DFT results

When NbIr(100) on a zinc tin phosphide (110) substrate is calculated with r²SCAN+rVV10, the shortest interatomic distance across the interface is 2.26 Å and the potential step due to the interface dipole is -0.272 eV. When n-type carriers in B₂F₂O₃Pb (P31m, No. 157) is calculated with r²SCAN with spin–orbit coupling, the thermoelectric power (TEP) at 300 K with doping of 1e+18 per cubic centimetre is -678 μV K⁻¹, the thermoelectric power (TEP) at 300 K with doping of 1e+19 per cubic centimetre is -480 μV K⁻¹, the thermoelectric power (TEP) at 300 K with doping of 1e+20 per cubic centimetre is -286 μV K⁻¹ and the thermoelectric power (TEP) at 300 K with doping of 1e+21 per cubic centimetre is -120 μV K⁻¹. When ordered YIn₀.₈Al₀.₂ (P4/mmm, No. 123) is calculated with DFT-r2SCAN, the reflectivity for light of wavelength 450 nm is 62 %, the reflectivity for light of wavelength 550 nm is 60 %, the reflectivity for light of wavelength 633 nm is 61 % and the reflectivity for light of wavelength 650 nm is 61 %. When Cl₆Ti₂Tl (C2/m, No. 12) is calculated with DFT-HSE06, the calculated min. direct gap is 0.99 eV and the calculated band gap including spin-orbit coupling is 0.99 eV. When MnO₄Ta (C2/m, No. 12) is calculated with DFT-HSE06, the maximum magnitude of the atomic-sphere moment μ(Mn) is 3.24 Bohr magnetons. We ran DFT-r2SCAN on titanium tritelluride (TiTe₃) (P4/mmm, No. 123) and found that its lowest zone-centre optic mode frequency (negative when imaginary) is 58.74 cm-1. As measured, La2O3 (trigonal, P-3m1) has a formation enthalpy of -1793 kJ/mol. We ran DFT-PBEsol on La2O3 (R-3c) and found that its ΔHf is -3.41 eV/atom. When BaSr7Mn2Ti6O24 (Amm2) is calculated with r²SCAN+U, the atomic volume is 11.8 Å³ per atom. We ran DFT-r2SCAN on Nd3Si2S8I (C2/c) (at 300 K) and found that its κL along a is 0.89 W m⁻¹ K⁻¹, its κL,b is 1.0 W m⁻¹ K⁻¹ and its κL along c is 1.1 W m⁻¹ K⁻¹. We ran r²SCAN+rVV10 on a (103) slab of BeCu₂SiTe₄ (I-42m, No. 121) and found that its γ_surf is 0.61 J m-2. We ran DFT-r2SCAN on Ca₂GeP₄Pt (C2/c, No. 15) and found that its ΔHf is -0.73 eV/atom. We ran DFT-r2SCAN on BFeTa (P-62m, No. 189) and found that its total magnetic moment per atom is 0.11 μB per atom. When Ru₅Si₃ (Pbam, No. 55) is calculated with DFT-r2SCAN, the (ρλ)_max (worst transport axis) is 23.8 ×10⁻¹⁶ Ω m². We ran r²SCAN+U on a (100) slab of MoO₅SiSr (C2/c, No. 15) (terminated by O over O and SrMoSiO, from the bulk band edges) and found that its VBM depth below vacuum is 4.91 eV. Experiment gives BeO (P63mc) at ambient pressure a thermal conductivity of 370 W/(m K) (300 K) and a thermal conductivity of 250 W/(m K) (substrate). Experiment gives BeO (bromellite, P63mc) at ambient pressure a thermal conductivity of 370 W/(m K) (in the basal plane). When wurtzite beryllia (pressurized to 2 GPa) is calculated with DFT-r2SCAN, the lowest zone-centre optic mode frequency (negative when imaginary) is 338.9 cm-1, the lattice thermal conductivity (κxx + κyy + κzz)/3 at 300 K is 376.6 W m⁻¹ K⁻¹, the κL (⊥ c, 300 K) is 378.1 W m⁻¹ K⁻¹, the phonon thermal conductivity along the c-axis at 300 K is 373.6 W m⁻¹ K⁻¹ and the average κL at 300 K (isotopically pure) is 385.5 W m⁻¹ K⁻¹. When KSr2MnBr8 (P2/m) is calculated with r²SCAN+U+rVV10 shifted to the HSE06 gap, the long-wavelength refractive index is 1.90, the ion-clamped dielectric constant is 3.61, the refractive index n (λ = 589 nm) is 1.91, the double refraction at long wavelengths is 0.243, the birefringence (λ = 589 nm) is 0.331 and the photon energy hν at the 1 per micron onset of direct absorption is 1.34 eV. We ran DFT-r2SCAN on Ag₂O₉P₃ (P6₃/mcm, No. 193) and found that its PDOS(EF) of silver 4d orbitals per eV per atom of Ag is 0.89, its PDOS(EF) of phosphorus 3p orbitals per eV per atom of P is 0.019 and its PDOS(EF) of oxygen 2p orbitals per eV per atom of O is 0.12. When Mo₂Na₃O₆Tb (C2/m, No. 12) is calculated with DFT-HSE06 (remark: 4f moments left out), the maximum magnitude of the atomic-sphere moment μ(Mo) is 1.72 Bohr magnetons. We ran r²SCAN+U on Cu₃F₈Ga (P2₁, No. 4) and found that its ΔHf is -2.08 eV/atom. When NbSe₄Sn₂Te₂ (P3m1, No. 156) is calculated with PBEsol+DMFT, the calculated energy gap is 0.00 eV. When Hf2OS (P63/mmc) is calculated with DFT-PBEsol, the N(E) within ~0.2 eV of EF is 0.357 states/eV per atom, the Voigt–Reuss–Hill shear modulus is 92.58 GPa, the VRH-averaged elastic modulus E is 238.6 GPa, the elastic constant C11 is 296.3 GPa, the elastic constant C12 is 121.8 GPa and the elastic constant C13 is 145.6 GPa. When Ca₂NPtRu (P4/mmm, No. 123) is calculated with DFT-r2SCAN, the density of states at the Fermi energy including spin-orbit interaction is 0.40 per eV per atom and the cohesive energy with SOC is 4.68 eV/atom. We ran DFT-r2SCAN on Al₂Pd₃Zr₃ (P6₃/mcm, No. 193) and found that its Zr 4d PDOS per atom integrated over occupied states is 2.9, its Zr 4d-band center vs. EF (occupied states) is -2.13 eV, its Pd 4d PDOS per atom integrated over occupied states is 9.2, its Pd 4d-band center vs. EF (occupied states) is -4.11 eV, its Al 3p PDOS per atom integrated over occupied states is 2.4 and its Al 3p-band center vs. EF (occupied states) is -3.40 eV. When mercury(I) bromide (HgBr) (I4/mmm, No. 139) is calculated with DFT-r2SCAN, the r²SCAN energy gap without spin-orbit interaction is 2.18 eV.